When the silver iron tin selenide Ag₂FeSnSe₄ in Pmn2₁, #31 is calculated with r²SCAN+rVV10, the V/N is 25.9 Å3/atom.
We ran SCAN on B31 RhSi and found that its theoretical band gap is 0.00 eV.
We ran PET-MAD-S 1.6 (machine-learned potential) on a two-dimensional structure of zirconium titanium selenide ZrTiSe₄ (-1% biaxial strain in its plane) and found that its strain energy per atom is 2.153 meV/atom and its mean in-plane stress (σxx + σyy)/2 (negative in compression) is -0.888 N/m.
When the indium gallium selenide InGaSe₃ in P6₃/mmc, #194 is calculated with DFT (PBEsol), the V/N is 24.6 Å3/atom.
When PtSiS in Pca2₁, #29 is calculated with the RPA on the volume (on PBEsol's orbitals), the RPA equilibrium volume is 16.23 Å3/atom.
We ran r2SCAN meta-GGA on the tungsten vanadium nitride W₂VN₃ in P6̄m2, #187 (remark: doubtful) and found that its e-ph resistivity at 300 K (I ∥ ab) is 24.23 micro-ohm cm.
When Na2Te in Fm-3m (at 2 GPa) is calculated with r²SCAN+D3(BJ) (remark: doubtful), the directionally averaged hole effective mass (harmonic mean) is 0.707 m_e.
When TaMo in Pm-3m is calculated with PW91, the near-Fermi-level density of states (DOS, window half-width ≈ 0.2 eV) is 0.624 states/eV per atom, the average Fermi velocity is 7.652 10⁵ m/s, the intraband plasma frequency ωp (isotropic average) is 7.898 eV and the ρ0λ averaged over transport directions is 6.894 10⁻¹⁶ Ω m².
We ran r2SCAN meta-GGA on Ga₃O₃(BO₃) in P6₃/m, #176 and found that its magnetization M is 0.00 Bohr magnetons per atom.
When the manganese rhodium oxide MnRhO₃ in R3̄, #148 is calculated with r²SCAN+U, the largest local moment is 3.75 Bohr magnetons, the magnetization is 0.88 T, the Fermi-level spin polarization magnitude is 100 % and the E(lowest non-FM order) − E(FM) is 5 meV per magnetic atom.
When HfSTe in C2/m, #12 is calculated with rev-vdW-DF2, the heat of formation is -1.25 eV per atom.
When Ca3Mn2O7 in Cmc21 is calculated with r2SCAN meta-GGA, the mass per unit volume is 4.30 g cm⁻³, the decomposition energy ΔEd (compound minus competing phases) is 2 meV/atom and the E_coh per atom is 5.45 eV per atom.
We ran r2SCAN meta-GGA on the uranium nickel germanide UNiGe in Pnma, #62 and found that its mass per unit volume is 11.41 g cm⁻³, its decomposition energy ΔEd (compound minus competing phases) is -60 meV/atom, its E_coh per atom is 5.18 eV per atom and its DOS(EF) is 0.77 per eV per atom.
When the nickel beryllium silicide Ni₆Be₃Si₂ in R3̄m, #166 (compare: mixture) is calculated with PBE against the same mixture, the E(compound) − E(competing-phase mixture) in DFT-PBE is 28 meV/atom.
When the potassium lithium fluoride KLi₂F₃ in I4/mmm, #139 is calculated with r²SCAN, of the electrons alone, at long wavelengths, the Δn is 0.001 and the refractive index is 1.413.
When rocksalt NbC in Fm3̄m, #225 (-0.8% biaxial strain in the (001) plane) is calculated with revPBE, the V/N is 11.2 Å3/atom. As measured, unstrained NbC (Fm-3m) has a volume of 11.16 Å³/atom (diffraction).
We ran EAM (force field) on D022 TiAl₃ in I4/mmm, #139 (at 9 GPa) (remark: doubtful: it relaxed to a cell whose proportions differ from the given one's by over 8%) and found that its V/N is 15.6 Å3/atom.
When Eu2SiSe4 in P21 is calculated with r2SCAN meta-GGA, the mass per unit volume is 5.61 g cm⁻³ and the E_coh per atom is 4.30 eV per atom.
When SrSnSeS in Pmm2, #25 (gap: own, wavelength: 589, thickness: 500) is calculated with r2SCAN meta-GGA, the theoretical Kane energy parameter of the lowest vertical band-to-band transition is 1.69 eV.
We ran r2SCAN meta-GGA on the copper cobalt fluoride CuCoF₆ in P321, #150 and found that its largest local moment is 1.11 Bohr magnetons, its magnetization is 0.00 T and its E(lowest non-FM order) − E(FM) is -89 meV per magnetic atom.
We ran r²SCAN+rVV10 on the cesium tin bromide Cs₄Sn₃Br₁₂ in R3̄m, #166 and found that its mass per unit volume is 4.42 g cm⁻³, its decomposition energy ΔEd (compound minus competing phases) is 20 meV/atom and its E_coh per atom is 3.03 eV per atom.
We ran PET-OMAD-S+D3(BJ) (machine-learned potential) on cubic BaCl₂ and found that its V/N is 30.7 Å3/atom. In experiments on it, the volume is 32.95 Å³/atom (diffraction).
We ran r2SCAN meta-GGA on the cesium iron ruthenium arsenide CsFeRuAs₂ in P4/nmm, #129 and found that its mass per unit volume is 5.99 g cm⁻³, its decomposition energy ΔEd (compound minus competing phases) is 13 meV/atom, its E_coh per atom is 3.91 eV per atom and its DOS(EF) is 0.43 per eV per atom.
We ran DFT (PBE) on BiVO4 in P3221 and found that its magnetization M is 0.00 Bohr magnetons per atom.
We ran r2SCAN meta-GGA on MoCrCoP3 in P63mc and found that its mass per unit volume is 6.48 g cm⁻³, its E_coh per atom is 4.52 eV per atom and its DOS(EF) is 0.318 per eV per atom.
We ran r²SCAN+U on the nickel zirconium fluoride NiZrF₆ in R3̄, #148 and found that its largest local moment is 1.77 Bohr magnetons, its magnetization is 0.00 T and its E(lowest non-FM order) − E(FM) is -1.4 meV per magnetic atom.
We ran r²SCAN+rVV10 on rocksalt AgCl and found that its V/N is 20.8 Å3/atom. Experiment gives it a volume of 21.33 Å³/atom (diffraction).
When the sodium lutetium fluoride NaLuF₄ in P2₁/c, #14 is calculated with r2SCAN meta-GGA, the V/N is 15.1 Å3/atom.
When a sheet of 1T-TiSe2 in P-3m1 (4 layers) is calculated with DFT-LDA, the cleaving energy is 0.33 J/m².
When the rubidium zinc fluoride Rb₂ZnF₄ in Pnma, #62 is calculated with r²SCAN+rVV10, the mass per unit volume is 4.06 g cm⁻³, the decomposition energy ΔEd (compound minus competing phases) is 83 meV/atom and the E_coh per atom is 3.80 eV per atom.
When half-Heusler MnPdTe is calculated with r2SCAN meta-GGA, the mass per unit volume is 7.61 g cm⁻³, the E_coh per atom is 3.66 eV per atom and the DOS(EF) is 0.02 per eV per atom.
When half-Heusler ScPtSb in F-43m is calculated with r²SCAN+rVV10 with independent particles and r²SCAN+rVV10's gap, where absorption reaches 1 per μm (remark: by direct transitions alone, 0.42 eV above the indirect gap), the threshold energy hν for an absorption coefficient of 1 per micron is 1.17 eV.